tetragonal GaCoV2 in P4/mmm by DFT-r2SCAN => cell volume per atom 12.7 A^3/atom
CsCl-type RbBr in Pm-3m, nonmagnetic calculation by DFT-r2SCAN => cell volume per atom 35.2 A^3/atom; vs observed: RbBr (Fm-3m): volume 40.65 Å³/atom (diffraction)
tetragonal InCuMg in I4mm by rMS-RPBEl => cell volume per atom 18.3 A^3/atom
trigonal Zn2Cd3MgSe6 in P3m1 by DFT-r2SCAN => cell volume per atom 26.4 A^3/atom
rhombohedral Tl2O in R-3m by PBE0 => cell volume per atom 24.1 A^3/atom; vs observed: volume 22.51 Å³/atom (diffraction)
orthorhombic AlZr2B2 in Cmmm by DFT-r2SCAN => cell volume per atom 13.7 A^3/atom
monoclinic NbSBr3 in C2/c by r2SCAN+rVV10 => cell volume per atom 27.6 A^3/atom
CaRhPdSn in F-43m by DFT-r2SCAN => cell volume per atom 18.2 A^3/atom
cubic Bi2PdMn2 in F-43m by r2SCAN+rVV10 => cell volume per atom 22.7 A^3/atom
monoclinic Ga2ZnCu2S5 in Cm by DFT-PBEsol => cell volume per atom 18.5 A^3/atom
trigonal ZnVCaF6 in P312, +1.2% (0001) biaxial strain by DFT-PBEsol => cell volume per atom 13.2 A^3/atom
SiGe in P3m1, at 4.5 GPa by DFT-PBEsol => cell volume per atom 20.2 A^3/atom
monoclinic Zn2MgCl6 in C2/m by PET-OMat-S+D3(BJ) (machine-learned potential) => cell volume per atom 21.5 A^3/atom
TiIr in Cmmm, +1.5% biaxial strain in the (001) plane by vdW-DF-C09 => cell volume per atom 14.9 A^3/atom; vs observed: unstrained TiIr (P4/mmm): volume 15.21 Å³/atom (diffraction)
PbBrI in R-3m, at 1 GPa by SevenNet-0+D3(BJ) (machine-learned potential) => cell volume per atom 36.4 A^3/atom
tetragonal CdPb2STe2 in I4/mmm by DFT-r2SCAN => cell volume per atom 31.4 A^3/atom